Calculated properties

Within r2SCAN+U+rVV10, TlHoCoCl₆ [P312] (remark: 4f levels left out) is found to have a formation energy relative to the convex hull of 45 meV/atom, a mass density of 4.10 g cm⁻³, a M_tot (excl. 4f) of 0.00 μB per formula unit and a ΔH_f (incl. SOC) of -1.734 eV/atom. Within r²SCAN, thiospinel CoRh₂S₄ is found to have a formation energy relative to the convex hull of 0.0 meV/atom, a cohesive energy of 4.53 eV/atom and a mass density of 5.51 g cm⁻³. Within r²SCAN, CaDyReH₆ [F4̄3m] (remark: 4f levels left out) is found to have a formation energy relative to the convex hull of 0.0 meV/atom, a mass density of 7.17 g cm⁻³ and a ΔH_f (incl. SOC) of -0.635 eV/atom. In the lab, Sr2Nb2O7 (Cmc21) shows a density of 5.1 g/cm³ (X-ray density). Sr₂Nb₂O₇ [C2/m] was studied in r²SCAN, where its formation energy relative to the convex hull equals 75 meV/atom, its cohesive energy equals 6.43 eV/atom and its mass density equals 4.00 g cm⁻³. Experiment gives Y2CrS4 (orthorhombic) a density of 4.03 g/cm³ (X-ray density). Within r²SCAN, Y₂CrS₄ [Pca2₁] is found to have a formation energy relative to the convex hull of 28 meV/atom, a cohesive energy of 5.31 eV/atom and a mass density of 3.98 g cm⁻³. Experimentally, Bi2WO6 (Pca21) has a density of 9.5 g/cm³ and a formation enthalpy of -1441 kJ/mol (oxide-melt solution calorimetry). Within r²SCAN, Bi₂WO₆ [Pca2₁] is found to have a formation energy relative to the convex hull of 0.0 meV/atom, a cohesive energy of 5.13 eV/atom, a mass density of 9.28 g cm⁻³ and a ΔH_f (incl. SOC) of -1.732 eV/atom. Ba2Y2Ge4O13 [C2/c] was studied in r²SCAN, where its formation energy relative to the convex hull equals 0.0 meV/atom, its cohesive energy equals 5.78 eV/atom and its mass density equals 5.23 g cm⁻³. Na2MnSnCl6 [R3] was studied in r2SCAN+U+rVV10, where its formation energy relative to the convex hull equals 39 meV/atom, its mass density equals 2.88 g cm⁻³ and its ΔH_f (incl. SOC) equals -1.630 eV/atom. BiMnTeO₆ [P2₁/c] was studied in r2SCAN+U, where its formation energy relative to the convex hull equals 0.0 meV/atom, its mass density equals 6.88 g cm⁻³ and its ΔH_f (incl. SOC) equals -1.466 eV/atom. Within r²SCAN, KNa₃MoO₅ [C2/m] is found to have a formation energy relative to the convex hull of 0.0 meV/atom, a cohesive energy of 4.46 eV/atom and a mass density of 3.25 g cm⁻³. K₂NaPuCl₆ [P2₁/c] was studied in r2SCAN+rVV10, where its formation energy relative to the convex hull equals 35 meV/atom, its cohesive energy equals 3.82 eV/atom, its mass density equals 3.28 g cm⁻³ and its ΔH_f (incl. SOC) equals -2.351 eV/atom. Within r²SCAN, BaLa₂(TeO₆)(O₂) [P1̄] is found to have a formation energy relative to the convex hull of 118 meV/atom, a cohesive energy of 5.41 eV/atom, a mass density of 5.08 g cm⁻³ and a ΔH_f (incl. SOC) of -2.498 eV/atom. C₆H₄CdN₆O₈Pb₂ [C2/c] was studied in r2SCAN+rVV10, where its formation energy relative to the convex hull equals 0.0 meV/atom, its cohesive energy equals 5.11 eV/atom, its mass density equals 4.72 g cm⁻³ and its ΔH_f (incl. SOC) equals -0.833 eV/atom. FrRa₂Nb₃O₁₀ [P4/mmm] was studied in r²SCAN, where its formation energy relative to the convex hull equals 7 meV/atom, its mass density equals 7.13 g cm⁻³ and its ΔH_f (incl. SOC) equals -2.974 eV/atom. Within r2SCAN+U+rVV10, KTlVCl₄ [I4mm] is found to have a formation energy relative to the convex hull of 27 meV/atom, a mass density of 3.87 g cm⁻³ and a ΔH_f (incl. SOC) of -1.632 eV/atom. Within r2SCAN+rVV10, C5H5ClNO4Re [P21/c] is found to have a formation energy relative to the convex hull of 242 meV/atom, a cohesive energy of 5.04 eV/atom, a mass density of 3.00 g cm⁻³ and a ΔH_f (incl. SOC) of -0.579 eV/atom. Within r2SCAN+rVV10, PbHgPaBr6 [P-31c] is found to have a formation energy relative to the convex hull of 92 meV/atom, a cohesive energy of 3.37 eV/atom, a mass density of 5.15 g cm⁻³ and a ΔH_f (incl. SOC) of -1.154 eV/atom. C₂₂H₁₆O₂ [Pc] was studied in r2SCAN+rVV10, where its formation energy relative to the convex hull equals 179 meV/atom, its cohesive energy equals 5.39 eV/atom and its mass density equals 1.38 g cm⁻³. Within r2SCAN+rVV10, (NO₂)BF₄ [P2₁/c] is found to have a formation energy relative to the convex hull of 0.0 meV/atom, a cohesive energy of 4.43 eV/atom and a mass density of 2.34 g cm⁻³. Within r2SCAN+rVV10, K₃Tb₃ThSe₈ [R3̄m] (remark: 4f levels left out) is found to have a formation energy relative to the convex hull of 24 meV/atom, a mass density of 5.23 g cm⁻³ and a ΔH_f (incl. SOC) of -2.019 eV/atom. Within r2SCAN+rVV10, Li₂HgGa₂Cl₆ [P1̄] is found to have a formation energy relative to the convex hull of 109 meV/atom, a cohesive energy of 3.00 eV/atom, a mass density of 3.11 g cm⁻³ and a ΔH_f (incl. SOC) of -1.366 eV/atom. LaMg₂CrN₄ [Pmn2₁] was studied in r²SCAN, where its formation energy relative to the convex hull equals 80 meV/atom, its cohesive energy equals 4.77 eV/atom and its mass density equals 4.42 g cm⁻³. CaVP₂O₇ [P2₁/c] was studied in r2SCAN+U, where its formation energy relative to the convex hull equals 22 meV/atom and its mass density equals 3.35 g cm⁻³. LiBaFeF₆ [P312] was studied in r2SCAN+U, where its formation energy relative to the convex hull equals 16 meV/atom and its mass density equals 3.92 g cm⁻³.